* MgPd₉Sb₂ (P4/mmm): r2SCAN meta-GGA formation energy -0.43 eV per atom
* Ta₂NbRu₂Cu (P4mm): BEEF-vdW (remark: doubtful: it includes the strain energy of another functional's geometry) formation energy -0.13 eV per atom
* ordered CaAuSb₀.₅P₀.₅ (P3m1): r2SCAN meta-GGA formation energy -0.91 eV per atom
* příbramite (copper antimony diselenide) (Pnma): HSE06+D3 formation energy -0.26 eV per atom [expt.: formation enthalpy -98.5 kJ/mol (298 K, EMF)]
* ordered Hg₀.₂Cd₀.₈Te (R3m): r²SCAN+rVV10 formation energy -0.45 eV per atom
* LiSn(NH2)3 (P21/c): r²SCAN+rVV10 formation energy -0.39 eV per atom
* Sr₂SiB₂O₇ (P4̄2₁m): r2SCAN meta-GGA formation energy -3.01 eV per atom
* VMn₂Co (P4/mmm): r2SCAN meta-GGA formation energy -0.17 eV per atom
* Zr5Sn3 (P63/mcm): vdW-DF-cx formation energy -0.62 eV per atom [expt.: formation enthalpy -570 kJ/mol]
* Y₂S (R3̄m): r2SCAN meta-GGA formation energy -1.48 eV per atom
* Ba4ZnCuH12 (Cmmm): r2SCAN meta-GGA formation energy -0.42 eV per atom
* Ba₄Cu (Fdd2): MACE-MPA-0 (machine-learned potential) formation energy 0.02 eV per atom
* La₂PNSe₄ (P2₁): r²SCAN+rVV10 formation energy -1.44 eV per atom
* HgBe₃STe₃ (Amm2): AM05 (remark: doubtful: it includes the strain energy of another functional's geometry) formation energy -0.33 eV per atom
* Y3Ir (Pnma): r2SCAN meta-GGA formation energy -0.60 eV per atom
* Zr2IrNi3 (R-3m): DFT (PBEsol) formation energy -0.58 eV per atom